First-principles data

C15 NbCr2 (Fd-3m), +0.5% biaxial strain in the (001) plane
functional: HISS
lowest q = 0 optical phonon frequency ν_opt (minus sign if imaginary): 203.7 cm⁻¹

trigonal RbPtO6I (P312)
functional: PBEsol
lowest q = 0 optical phonon frequency ν_opt (minus sign if imaginary): 67.15 cm⁻¹
ε∞ (isotropic average): 4.166
isotropically averaged refractive index n(λ → ∞): 2.041
refractive index difference ne − no: -0.628

BiO2 (C2/c), -1.6% uniaxial strain along [100]
functional: HSE06
lowest q = 0 optical phonon frequency ν_opt (minus sign if imaginary): 60.59 cm⁻¹

trigonal Ca3N2 (P-3m1), (10-10) in-plane biaxial strain of +2.4%
functional: r²SCAN
lowest q = 0 optical phonon frequency ν_opt (minus sign if imaginary): 110.5 cm⁻¹

cubic AlN (F-43m), ε_[111] = +0.75%, uniaxial
functional: PBEsol
lowest q = 0 optical phonon frequency ν_opt (minus sign if imaginary): 643.0 cm⁻¹
average lattice thermal conductivity at 300 K: 273.8 W/mK
lattice thermal conductivity perpendicular to the c axis at 300 K: 275.4 W/mK
phonon thermal conductivity along the c-axis at 300 K: 270.5 W/mK
lattice thermal conductivity (κxx + κyy + κzz)/3 at 300 K with one isotope per element: 274.3 W/mK
observed: unstrained AlN (P63mc): thermal conductivity 285 W/(m K) (295 K); unstrained AlN (phase not stated): thermal conductivity 180 W/(m K) (ceramic, sintered with 8% Y2O3, yttrium aluminate second phase); unstrained AlN (wurtzite, P63mc): thermal conductivity 2.85 W/(cm K) (300 K, highest measured value)

MgZn3O4 (R3m)
functional: r²SCAN
lowest q = 0 optical phonon frequency ν_opt (minus sign if imaginary): 67.95 cm⁻¹
average lattice thermal conductivity at 300 K: 33.46 W/mK
lattice thermal conductivity perpendicular to the c axis at 300 K: 37.94 W/mK
lattice thermal conductivity (κxx + κyy + κzz)/3 at 300 K with one isotope per element: 36.46 W/mK

tetragonal PbGe7 (P-4m2)
functional: HSE06
lowest q = 0 optical phonon frequency ν_opt (minus sign if imaginary): 41.76 cm⁻¹

CdZrNi2 (P4/mmm)
functional: GAM
lowest q = 0 optical phonon frequency ν_opt (minus sign if imaginary): 113.5 cm⁻¹

trigonal Ba2H3Br (P-3m1), +4.5% shear deformation between [11-20] and [1-100]
functional: r2SCAN+D4
lowest q = 0 optical phonon frequency ν_opt (minus sign if imaginary): 68.56 cm⁻¹
ε∞ (isotropic average): 3.956
isotropically averaged refractive index n(λ → ∞): 1.989

tetragonal SeO2 (P4_2/mbc), (001) in-plane biaxial strain of -2%
functional: r2SCAN+D3(BJ)
lowest q = 0 optical phonon frequency ν_opt (minus sign if imaginary): 47.21 cm⁻¹

LaBiRuAlO6 (R3), at 3 GPa
functional: r²SCAN
lowest q = 0 optical phonon frequency ν_opt (minus sign if imaginary): -873.9 cm⁻¹

Nb3V (Cmcm)
functional: MACE-MPA-0 (machine-learned potential)
lowest q = 0 optical phonon frequency ν_opt (minus sign if imaginary): 103.2 cm⁻¹

cubic NaCdAs (F-43m)
functional: SOGGA
lowest q = 0 optical phonon frequency ν_opt (minus sign if imaginary): 133.0 cm⁻¹

cubic AuRhCuZn (F-43m)
functional: PET-OMat-S (machine-learned potential)
lowest q = 0 optical phonon frequency ν_opt (minus sign if imaginary): 125.5 cm⁻¹

triclinic AgAlCl3Br (P1)
functional: LDA
lowest q = 0 optical phonon frequency ν_opt (minus sign if imaginary): 32.13 cm⁻¹

trigonal Al3PBiSb (P3m1)
functional: HSE06
lowest q = 0 optical phonon frequency ν_opt (minus sign if imaginary): 30.30 cm⁻¹

monoclinic RbAsH2 (Cm), at the lattice parameters of CsAsH2
functional: r²SCAN
lowest q = 0 optical phonon frequency ν_opt (minus sign if imaginary): 31.57 cm⁻¹

SrGeF (R-3m)
functional: PBEsol
lowest q = 0 optical phonon frequency ν_opt (minus sign if imaginary): 89.46 cm⁻¹

monoclinic CaMg3Se4 (Cm), ε_[010] = -1.2%, uniaxial
functional: PBEsol
lowest q = 0 optical phonon frequency ν_opt (minus sign if imaginary): 35.94 cm⁻¹
ε∞ (isotropic average): 4.637
isotropically averaged refractive index n(λ → ∞): 2.153

tetragonal HfAu (P4/nmm)
functional: HSE06
lowest q = 0 optical phonon frequency ν_opt (minus sign if imaginary): 98.36 cm⁻¹

monoclinic Sc3AsS2Se4 (Cm), ε_[010] = +2.25%, uniaxial
functional: r2SCAN+D3(BJ)
lowest q = 0 optical phonon frequency ν_opt (minus sign if imaginary): 61.54 cm⁻¹

rhombohedral Al2GaAs3 (R3), at the lattice parameters of Al2GaP3
functional: PBEsol
lowest q = 0 optical phonon frequency ν_opt (minus sign if imaginary): 42.20 cm⁻¹
ε∞ (isotropic average): 9.964
isotropically averaged refractive index n(λ → ∞): 3.157
refractive index difference ne − no: 0.065

orthorhombic La3Y3Zn3AlSn2 (Imm2), at the lattice parameters of La3Y3Zn3AlGa2
functional: PBEsol
lowest q = 0 optical phonon frequency ν_opt (minus sign if imaginary): 33.47 cm⁻¹

B8 AlAs, ε_biax = +2.4% in the (0001) plane, all other strains zero
functional: LDA
lowest q = 0 optical phonon frequency ν_opt (minus sign if imaginary): 144.6 cm⁻¹

tetragonal Ta7Mo (P4/mmm)
functional: HSE06
lowest q = 0 optical phonon frequency ν_opt (minus sign if imaginary): 91.30 cm⁻¹

monoclinic ZnGeAsSb (Cc)
functional: PBEsol
lowest q = 0 optical phonon frequency ν_opt (minus sign if imaginary): 54.85 cm⁻¹

KLaIn2Br6 (R3)
functional: HSE06
lowest q = 0 optical phonon frequency ν_opt (minus sign if imaginary): 34.02 cm⁻¹

Ca2C (Fm-3m)
functional: PBEsol
lowest q = 0 optical phonon frequency ν_opt (minus sign if imaginary): 224.6 cm⁻¹

cubic Cs2LiIrCl6 (Fm-3m)
functional: HSE12s
lowest q = 0 optical phonon frequency ν_opt (minus sign if imaginary): -79.37 cm⁻¹

ilmenite-type ZnGeO3, (0001) in-plane biaxial strain of -1.2%
functional: PBEsol
lowest q = 0 optical phonon frequency ν_opt (minus sign if imaginary): 129.5 cm⁻¹
ε∞ (isotropic average): 4.396
isotropically averaged refractive index n(λ → ∞): 2.096
refractive index difference ne − no: -0.028

zinc-blende ZnS (F-43m), -2% uniaxial strain along [001]
functional: PBEsol+U+D3(BJ)-ATM
lowest q = 0 optical phonon frequency ν_opt (minus sign if imaginary): 294.4 cm⁻¹
ε∞ (isotropic average): 5.838
isotropically averaged refractive index n(λ → ∞): 2.416
refractive index difference ne − no: -0.022
observed: unstrained ZnS (cubic, F-43m): electronic permittivity 5.13, refractive index 2.35 (at 633 nm, bulk); unstrained ZnS (wurtzite, P63mc): size of the birefringence 0.02

triclinic Bi2In2S5O (P1), ε_biax = -2.25% in the (010) plane, all other strains zero
functional: PBEsol
lowest q = 0 optical phonon frequency ν_opt (minus sign if imaginary): 44.48 cm⁻¹
ε∞ (isotropic average): 10.73
isotropically averaged refractive index n(λ → ∞): 3.276